Calculated properties

- ordered Hg₀.₂₅Mg₀.₇₅S₀.₇₅Se₀.₂₅ in R3m, rhombohedral: r2SCAN calculated E_g^dir 1.539 eV
- scandium phosphate (ScPO₄) in Cmmm, orthorhombic: DSH calculated E_g^dir 4.482 eV
- NbBiBa₂O₆ in R3̄, rhombohedral: LDA calculated E_g^dir 2.080 eV [observed: NbBiBa2O6 (double perovskite, R-3): smallest direct gap = 3.24 eV (film, UV-vis transmission and reflection)]
- scandium aluminate (ScAlO₃) in R3̄c, rhombohedral: PBEsol calculated E_g^dir 3.957 eV
- Bi₂SbS₂ in C2/m, monoclinic: mTASK calculated E_g^dir 1.047 eV
- Cs₂RbTeF in P4/mmm, tetragonal: r2SCAN calculated E_g^dir 2.421 eV
- ordered Ga₀.₅Al₀.₅N in P3m1, trigonal, pressurized to 3 GPa: PBEsol calculated E_g^dir 2.947 eV
- C₉H₈BrNO in P1̄, triclinic, pressurized to 8 GPa: PBEsol+D3 calculated E_g^dir 2.587 eV
- In₂BaTe₄ in P4/nbm, tetragonal: r2SCAN50 calculated E_g^dir 3.681 eV
- Ti₂HfSiO₈ in Cmm2, orthorhombic, pressurized to 1.5 GPa: HSE06 calculated E_g^dir 3.416 eV
- Ga2Al3P5 in Cm, +1.5% uniaxial strain along [100]: r2SCAN0 calculated E_g^dir 3.596 eV, median optical transition energy 6.434 eV
- GeSi₅ in C222, orthorhombic: LDA calculated E_g^dir 0.498 eV
- C₂Cl₄S₂ in P2₁/c, monoclinic, pressurized to 1.5 GPa: DD-RSH-CAM calculated E_g^dir 5.526 eV
- rhombohedral molybdenum disulfide, +2.4% shear deformation between [11̄00] and [0001]: rSCAN calculated E_g^dir 1.907 eV
- Au2N2C2SO in Pm, +1% biaxial strain in the (001) plane: TASK calculated E_g^dir 2.933 eV
- monoclinic AgCNS, +6.75% shear deformation between [100] and [010]: HSE06 calculated E_g^dir 3.816 eV